formula; symmetry; case; theory; remark; ΔE_f [eV atom⁻¹]; measured
HfZrS3Te; Cm; -; vdW-DF-C09; doubtful: it includes the strain energy of another functional's geometry; -1.58; -
hexagonal tungsten nitride (WN2); P-6m2; -; DFT (r2SCAN); -; -0.34; -
Li2In2S3Se; C2; -; MS0; doubtful: it includes the strain energy of another functional's geometry; -1.03; -
cubic Sc11Ir4 intermetallic; Fm-3m; -; DFT (r2SCAN); -; -0.75; -
orthorhombic magnesium zinc sulfide (MgZn2S3); Cmc21; -; B3LYP; -; -1.26; -
HfCo0.5Rh0.5; Pm-3m; disordered solid solution; DFT (r2SCAN); -; -0.64; -
tetragonal Eu2ZnSi2O7; P-421m; -; DFT (r2SCAN); -; -2.97; -
monoclinic hafnium zirconium boride (HfZrB); P21/m; P21/m site ordering, fraction of unlike pairs = 64%; DFT (r2SCAN); -; -0.51; -
2H-VSe2; -; -; r²SCAN+rVV10; -; -0.85; -
hexagonal TiMo2Se2Te4; P-6m2; -; OFR2; doubtful: it includes the strain energy of another functional's geometry; -0.57; -
CsTiVF6; Imma; -; r²SCAN+U; -; -3.38; -
orthorhombic Co6CuAg intermetallic; Pmm2; -; SevenNet-0 (machine-learned potential); -; 0.22; -
rock salt YSb; Fm-3m; -; DFT (PBEsol); -; -1.21; formation enthalpy -50 kcal/mol (NaCl type)
Pt4S3Se5; P3m1; -; rVV10; -; -0.39; -
hexagonal magnesium hafnium gallium carbide (MgHf4GaC2); P-6m2; -; DFT (r2SCAN); -; -0.69; -
triclinic cadmium manganese protactinium oxide (Cd2MnPaO6); P-1; -; r²SCAN+U; -; -2.37; -
akdalaite (Al5O7(OH)); -; -; DFT (r2SCAN); -; -3.07; -
tetragonal NbPd4Au3 intermetallic; I4/mmm; -; DFT (r2SCAN); -; -0.25; -
monoclinic Ca4RuZn intermetallic; C2/c; -; DFT (r2SCAN); -; -0.01; -
rhombohedral InAu3Sn3 intermetallic; R-3; -; DFT (r2SCAN); -; -0.06; -
trigonal InGa5AsSb5; P3m1; -; PET-OMat-S (machine-learned potential); -; -0.16; -
orthorhombic magnesium cobalt ruthenium antimonide (Mg2CoRuSb2); Ibam; -; DFT (r2SCAN); -; -0.27; -
orthorhombic PtSi; Pnma; -; hybrid DFT (HSE06); -; -0.77; formation enthalpy -120 kJ/mol (298.15 K)
trigonal lead zirconium oxide (Pb2ZrO6); P-3m1; -; DFT (r2SCAN); -; -1.82; -